Calculated properties

When unstrained Li2Se (Fm-3m) is measured, the volume is 18.05 Å³/atom (diffraction). Within DFT-r2SCAN, antifluorite Li2Se ([001] axis strained uniaxially by +1.6%) is found to have a volume per atom of 18 Å³ per atom. Pd3Sb in #139 was studied in DFT-r2SCAN, where its volume per atom equals 16 Å³ per atom. NaN in #119 was studied in DFT-r2SCAN, where its volume per atom equals 14 Å³ per atom. CsICl4 in I4/mcm was studied in r2SCAN+rVV10, where its volume per atom equals 37 Å³ per atom. Within r2SCAN+rVV10, Rb2TeI6 in #225 is found to have a volume per atom of 43 Å³ per atom. When ScAs (Fm-3m) at ambient pressure is measured, the volume is 20.39 Å³/atom (diffraction). rocksalt ScAs (under an applied pressure of 2 GPa) was studied in DFT-PBEsol, where its volume per atom equals 19 Å³ per atom. SrIn2Ta2O7 in C2/m was studied in r2SCAN+rVV10, where its volume per atom equals 14 Å³ per atom. SrCuAg in #44 was studied in DFT-r2SCAN, where its volume per atom equals 23 Å³ per atom. Experimentally, HfOs (Pm-3m) has a volume of 16.99 Å³/atom (diffraction). HfOs in Pm-3m was studied in DFT-r2SCAN, where its volume per atom equals 17 Å³ per atom. Experimentally, Cs2S2O6 (P63mc) has a volume of 20.19 Å³/atom (diffraction). Within r2SCAN+rVV10, Cs2S2O6 in #186 is found to have a volume per atom of 19 Å³ per atom. Within r2SCAN+rVV10, WPo3O9 in #147 is found to have a volume per atom of 13 Å³ per atom. Within PET-OMAD-S (machine-learned potential), RuCo2Ni2Si10 in R3m (at 4.5 GPa) is found to have a volume per atom of 13 Å³ per atom. Experimentally, LaAl2Ge2 (P-3m1) has a volume of 22.43 Å³/atom (diffraction). LaAl2Ge2 in #164 was studied in r2SCAN+rVV10, where its volume per atom equals 22 Å³ per atom. In experiments on Cd2V2O7 (P-1), the volume is 12.79 Å³/atom (296 K, diffraction). thortveitite-type Cd2V2O7 was studied in DFT-PBE, where its volume per atom equals 15 Å³ per atom. Within DFT-r2SCAN, Th2Ru2Sn in #65 (spin polarization neglected) is found to have a volume per atom of 23 Å³ per atom. Within DFT-PBEsol, Pb3CdTe4 in #166 is found to have a volume per atom of 32 Å³ per atom. Within DFT-r2SCAN, K2OsO4 in Amm2 is found to have a volume per atom of 16 Å³ per atom. Within r2SCAN+rVV10, YThAsTe2 in #160 is found to have a volume per atom of 33 Å³ per atom. Within r2SCAN+rVV10, Na2Li2Cu4S5 in #119 is found to have a volume per atom of 16 Å³ per atom. Within DFT-PBE, BaWSiN4 in #82 is found to have a volume per atom of 18 Å³ per atom. ordered In0.5Al0.5N in #26 was studied in MACE-MPA-0 (machine-learned potential), where its volume per atom equals 13 Å³ per atom. Within PET-OMAD-S (machine-learned potential), ordered In0.5Ga0.5As in #6 is found to have a volume per atom of 25 Å³ per atom. PClF2 in P-1 was studied in r2SCAN+D4, where its volume per atom equals 22 Å³ per atom. Within r2SCAN+rVV10, KTi2Sb2H in P4/mmm is found to have a volume per atom of 23 Å³ per atom. Within AM05, zinc-blende BeSe in F-43m is found to have a volume per atom of 17 Å³ per atom. Within r2SCAN+rVV10, Na2LaZn2P3 in #139 is found to have a volume per atom of 21 Å³ per atom. Within r2SCAN+rVV10, Mg2ZnS3 in #164 is found to have a volume per atom of 17 Å³ per atom. Within r2SCAN+rVV10, KCaI3 in #148 is found to have a volume per atom of 44 Å³ per atom. ordered Ba0.5Ca0.5Be2N2 in #124 was studied in r2SCAN+rVV10, where its volume per atom equals 12 Å³ per atom. Within DFT-PBE, Os8IrCu in #160 is found to have a volume per atom of 14 Å³ per atom. Measurements on NaMgPO4 (P212121) find a volume of 10.93 Å³/atom (293 K, diffraction). NaMgPO4 in #14 was studied in DFT-r2SCAN, where its volume per atom equals 12 Å³ per atom. Within optB88-vdW, ThNI in #129 is found to have a volume per atom of 26 Å³ per atom.